First-principles data

Ti2Fe3Ir in P63/mmc by r2SCAN meta-GGA -> bulk elastic modulus 154 GPa
Hf₂N₂Se in No. 194, Seᵢ by r2SCAN with HSE06 band edges (remark: further charges may be stable) -> E_ZPL (electron capture, initial charge +2) 0.75 eV, Franck-Condon shift dFC for capture of an electron by a center of charge +2 0.90 eV
Li₂US₄ in No. 74 by r2SCAN shifted to the HSE06 gap + spin-orbit coupling -> calculated absorption edge offset above Eg 0.18 eV, direct absorption edge (α = 10 μm⁻¹) 1.70 eV, 589 nm absorption coefficient due to k-conserving transitions 13 per μm, theoretical maximum power conversion efficiency of a 0.5 μm thick solar cell from direct absorption 27.8 %
AgRhSe₂ in No. 12 by HSE06 hybrid DFT -> calculated energy gap 0.74 eV
CdSiSb₂ in No. 122 by HSE06 + spin-orbit coupling -> Sa (undoped, 600 K) -371 uV/K, Sa (undoped, 900 K) -232 uV/K, Seebeck coefficient Sc of the undoped material at 600 K -283 uV/K, Seebeck coefficient Sc of the undoped material at 900 K -187 uV/K
WAl₅ in No. 155, (101̄0)-plane biaxial strain: -2% by r2SCAN meta-GGA -> electronic density of states near the Fermi level (within about 0.2 eV) 0.237 states/eV per atom, strain energy 11.75 meV per atom, mean in-plane stress σ∥ (positive = tensile) -6.330 GPa
MgFeRu₂C in No. 123 by r2SCAN meta-GGA -> magnetization M 0.00 μB per atom
InGaS in No. 164 by r2SCAN+rVV10 -> V/N 23.5 A^3/atom
KScO₂ in No. 166, Zr_Sc by r2SCAN with HSE06 band edges (remark: further charges may be stable) -> free-to-bound emission linewidth at room temperature (hole capture in charge state 0) 0.63 eV
Sc₂TiN₃ in No. 139, double counting: following, bands: r2scan, kelvin: 600, wavelength: 633 by r2SCAN+DMFT at 600 K with no U on the anions -> paramagnetic gap from the DMFT optics calculation 0.0 eV, DMFT-calculated reflectivity R at λ = 633 nm 10 %, DMFT absorption coefficient at 633 nm 10.5 per μm, ∫σ_DMFT(ω)dω/∫σ_band(ω)dω for ħω below 0.5 eV 97 %, solar absorptivity of the planar metal surface from dynamical mean-field theory 54 %, T_vis of a 10 nm film from DMFT 73 %
orthorhombic InVO₄ (112) covered by orthorhombic HfSi₂ (021) by r2SCAN+rVV10 with HSE06 band edges (remark: this method failed a lab check: a barrier's change between two metals on one substrate) -> n-type Schottky barrier 1.06 eV, p-type Schottky barrier 3.58 eV
α-Ti in P63/mmc, +0.5% uniaxial strain along [11-20] by HSE06 hybrid DFT -> min. optical phonon freq. at Γ (imag. as negative) 55.06 cm⁻¹
NiZnGa in No. 38 by HSE06 hybrid DFT -> heat of formation -0.30 eV per atom
Sc₆FeZn₅ in No. 71 by r2SCAN meta-GGA -> magnetic polarization J 0.009 T, degree of spin polarisation at the Fermi energy -6 %
silver gallium sulfide in No. 31 by r2SCAN meta-GGA -> NN Ga–S separation 2.16 Å, NN Ag–S separation 2.51 Å
V4InC2P in P-6m2 by r2SCAN meta-GGA -> absorption cross section per unit volume of a small sphere in water from 400 to 700 nm 12 μm²/μm³, absorption cross section per unit volume of a small sphere in water from 700 to 1350 nm 4.5 μm²/μm³
Ga₄N₃As in No. 156, uniaxial [11̄00] strain of +3% by PET-MAD-S 1.6 (machine-learned potential) -> min. optical phonon freq. at Γ (imag. as negative) 66.41 cm⁻¹
Sr₂MgAg₄Ge₃ in No. 115 by r2SCAN meta-GGA -> imaginary dielectric function ε2 (interband only) at 3 eV 8.4, imaginary dielectric function ε2 (interband only) at 5 eV 5.2
In₀.₀₆₂₅Al₀.₄₃₇₅Ga₀.₅As/Al₀.₅₆₂₅Ga₀.₄₃₇₅As₀.₇₅P₀.₂₅ heterojunction, (001) orientation, at the in-plane lattice constant of GaAs by HSE06 + spin-orbit coupling -> CBO (Al₀.₅₆₂₅Ga₀.₄₃₇₅As₀.₇₅P₀.₂₅ − In₀.₀₆₂₅Al₀.₄₃₇₅Ga₀.₅As) -0.122 eV, VBO (In₀.₀₆₂₅Al₀.₄₃₇₅Ga₀.₅As − Al₀.₅₆₂₅Ga₀.₄₃₇₅As₀.₇₅P₀.₂₅) 0.179 eV, calculated bandgap of In₀.₀₆₂₅Al₀.₄₃₇₅Ga₀.₅As 1.848 eV, calculated bandgap of Al₀.₅₆₂₅Ga₀.₄₃₇₅As₀.₇₅P₀.₂₅ 1.905 eV
SrIn₂As₂ in No. 194 by DFT (PBEsol) -> bulk elastic modulus 49 GPa
AgHgF₄ in No. 140, temp. 300 K by r2SCAN meta-GGA -> cubic anharmonic force as a percentage of the harmonic force at classical thermal displacements 25, 100 × τ_4ph⁻¹/τ_total⁻¹ for heat-carrying modes 16, coherence contribution to lattice thermal conductivity in percent 20
CrMn₂Ir in No. 225 by DFT (PBEsol) (remark: doubtful) -> electronic density of states near the Fermi level (within about 0.2 eV) 0.580 states/eV per atom, average electron speed at the Fermi level 2.864 10⁵ m/s, spin polarization around the Fermi energy 60.21 %, maximum site-projected spin moment 2.977 μB
a-Ti₀.₅Hf₀.₃₃Al₀.₁₇O₁.₉₁₅ by r2SCAN+rVV10 (remark: a learned potential made the glass) -> harmonic phonon specific heat at 100 K 0.161 kJ/(kg K), harmonic phonon specific heat at 150 K 0.259 kJ/(kg K), harmonic phonon specific heat at 200 K 0.339 kJ/(kg K), harmonic phonon specific heat at 250 K 0.400 kJ/(kg K), harmonic phonon specific heat at room temperature 0.446 kJ/(kg K), harmonic phonon specific heat at 400 K 0.506 kJ/(kg K)
RbKVCl₆ in No. 5 by r2SCAN+U+rVV10 -> NN V–Cl separation 2.31 Å, NN K–Cl separation 3.05 Å, NN Rb–Cl separation 3.24 Å
monoclinic Cu₂SiS₃ in No. 9, (010) surface plane, 11.0 Å thick film by HSEsol -> calculated lowest direct bandgap 2.072 eV [expt.: bulk Cu2SiS3 (Cc): band gap = 2.56 eV (powder)]
VTeCl in No. 12 by r2SCAN+D3(BJ) -> min. optical phonon freq. at Γ (imag. as negative) 85.74 cm⁻¹
NaTl₂NpS₄ in No. 10 by r2SCAN+rVV10 -> NN Np–S separation 2.52 Å, NN Na–S separation 2.80 Å, NN Tl–S separation 3.07 Å
ScZr₂TiBi₂ in No. 107 by r2SCAN meta-GGA -> d ln M/d ln V 2.11, modulus of hydrostatic compression 70.1 GPa
TaWSi₄ in No. 123, (102) surface plane by r2SCAN meta-GGA -> specific surface energy 2.34 J/m^2
Cr3Si-type triniobium aluminide by LAK -> heat of formation -0.26 eV per atom [expt.: formation enthalpy = -77 kJ/mol, or -0.2 eV/atom (powder, 298 K, Knudsen effusion vapour pressure)]
ZnPtF6 in R-3, interstitial F by r2SCAN with HSE06 band edges (remark: further charges may be stable) -> (0/-) acceptor level above the valence band 2.46 eV, (0/-) acceptor level below the conduction band 1.90 eV
Ba₃Al₂Sb₄ in No. 15, temperature: 300 by r2SCAN meta-GGA -> lattice thermal conductivity along the c axis at room temperature (BTE, r2SCAN) 0.72 W/m·K